| compound | space group | case | method | remark | result | experiment |
|---|---|---|---|---|---|---|
| Al(100) [Fm-3m] on a K₂HgO₂(110) [I4/mmm] substrate | - | - | r2SCAN+rVV10 | this method failed a lab check: work of separation | interfacial work of separation 1.53 J m-2 | - |
| Pd-Au-Sn compound Pd₁₂AuSn₃ | P4/mmm, #123 | - | r²SCAN | - | computed band gap including spin-orbit coupling 0.00 eV | - |
| Na₂TiO₂S | C2/c, #15 | - | r²SCAN | - | energy above hull (E_hull) 25 meV atom⁻¹; cohesive energy 4.87 eV atom⁻¹; ρ 2.56 g/cc | - |
| Mn-Ir compound Mn₅Ir₄ | I4/mmm, #139 | pressurized to 6 GPa | vdW-DF-cx | not the ground state; doubtful: the run may have ended in a false, metastable or unconverged electronic or spin state | net magnetization 0.21 μ_B/atom | - |
| Na₂O(110) [Fm-3m]/BaTiO₃(110) [P4mm] junction, fit 2 | - | - | r2SCAN+rVV10 with HSE06 band edges | - | valence band offset (Na₂O relative to BaTiO₃) -1.14 eV; conduction band offset (Na₂O relative to BaTiO₃) -0.832 eV | - |
| yttrium tantalum oxide Y₃TaO₇ | Cmcm, #63 | - | r²SCAN | - | m*h,a 1.0 m0; effective hole mass along the crystallographic c axis 2.8 m0; mh* along b 2.9 m0 | - |
| copper chromium oxide Cu₃Cr₂O₈ | P-1, #2 | - | r2SCAN+U | - | V/N 11.8 Å³ per atom | - |
| NiAs-type AlAs | P63/mmc | +1.2% biaxial strain in the (0001) plane | GFN1-xTB (tight binding) | doubtful: it relaxed to a cell whose proportions differ from the given one's by over 8%; without LO-TO splitting | top zone-centre optical mode 277 1/cm | unstrained AlAs (zinc blende, F-43m): highest zone-centre phonon = 363 cm⁻¹ (Raman) |
| gallium(III) telluride | Imm2, #44 | - | r2SCAN with spin–orbit coupling | The undoped crystal's own electrons and holes change the coefficient by 10 μV/K or more up to 10¹⁸ per cm³ at 600 K and up to 10¹⁹ at 900 K, and the second set's often at heavier doping and lower temperature too. Those values, of which some even have their sign reversed, hang on the gap, and on giving electrons and holes the same relaxation time. r2SCAN usually makes a gap too narrow. HSE06 gives these bands a gap of 0.92 eV | 300 K intrinsic carrier concentration 7.9e+14 cm^-3; 600 K intrinsic carrier concentration 4.7e+17 cm^-3; 900 K intrinsic carrier concentration 5.3e+18 cm^-3 | - |
| potassium lithium copper chloride KLiCu₂Cl₄ | I222, #23 | - | PBEsol | - | softest optical mode frequency at q = 0 (negative if unstable) 40.51 1/cm | - |
| LaY4Sc | C2/m | - | r²SCAN | - | shear modulus G 19.5 GPa; modulus of elasticity in tension 49.6 GPa; ν 0.27; ρ 4.55 g/cc; B 35.7 GPa; universal anisotropic index 2.6 | - |
| ZnGa2SiAs4 | I-42m | holes | r2SCAN with spin–orbit coupling | - | thermoelectric power (TEP) at 600 K with doping of 1e+18 per cubic centimetre 564 μV K⁻¹; thermoelectric power (TEP) at 600 K with doping of 1e+19 per cubic centimetre 369 μV K⁻¹; thermoelectric power (TEP) at 600 K with doping of 1e+20 per cubic centimetre 194 μV K⁻¹; thermoelectric power (TEP) at 600 K with doping of 1e+21 per cubic centimetre 79 μV K⁻¹ | - |
| B₃GaAs₄ | P3m1, #156 | - | LDA | - | computed band gap 0.00 eV | - |
| MnGe₃O₈ | Immm, #71 | - | r²SCAN | - | heat of formation -1.86 eV atom⁻¹ | - |
| magnesium mercury sulfide Mg₃HgS₄ | P-43m, #215 | - | PET-OMAD-S (machine-learned potential) | - | modulus of rigidity (Hill average) 16.51 GPa; VRH Young's modulus 45.17 GPa; c11 69.33 GPa; c12 50.71 GPa; c44 24.23 GPa; polycrystalline Poisson's ratio ν (Hill average) 0.368 | - |
| Lu-Mg-Co compound Lu₃MgCo₂ | P4/mmm, #123 | - | r²SCAN | - | ρ 9.00 g/cc; ΔE vs. competing phases -1 meV atom⁻¹; cohesive energy 4.22 eV atom⁻¹; DOS at the Fermi level 0.41 per eV per atom | - |
| rubidium sodium niobium oxide RbNaNb₂O₆ | Pm, #6 | - | PBEsol | doubtful: it relaxed to a cell whose proportions differ from the given one's by over 8% | electron effective mass 0.41 m0 | - |
| YPtIn | P-62m | - | PBEsol with spin–orbit coupling | - | Tc (μ* = 0.10) 1.7 K; Tc (μ* = 0.16) 0.53 K | - |
| glassy Si₄₂.₈₆N₅₇.₁₄ | - | Ba incorporated on the Si site | HSE06 | this method missed its lab check in oxides; a learned potential made the glass; only 2 of 6 sites gave a value | site-to-site standard deviation of the vertical transition level (-2 → -1) relative to the valence band maximum 0.23 eV | - |
| glassy Sn₃₃.₃₃O₆₆.₆₇ | - | interstitial Cu atom | HSE06 | this method missed its lab check; a learned potential made the glass; often inside a band | site-to-site standard deviation of the vertical transition level (+2 → +3) relative to the valence band maximum 0.22 eV | - |
| LuScZnIn | I4/mmm | - | r²SCAN | without LO-TO splitting | top zone-centre optical mode 208 1/cm | - |
| Tl4Ce3NpS8 | R-3m | - | r2SCAN+rVV10 | - | energy above hull (E_hull) 1 meV atom⁻¹; cohesive energy 4.88 eV atom⁻¹; ρ 6.45 g/cc; E_form (SOC) -1.578 eV atom⁻¹ | - |
| wurtzite magnesium telluride | P6₃mc, #186 | under +3% shear between [11-20] and [1-100] | revPBE0 | - | computed band gap 3.99 eV | unstrained MgTe (β, wurtzite, P63mc): band gap = 3.49 eV (direct) |
| lead tin zinc sulfide PbSn₂ZnS₄ | Cm, #8 | under biaxial strain of -1.5% in the (100) plane | HSEsol | - | V/N 24.0 Å³ per atom | - |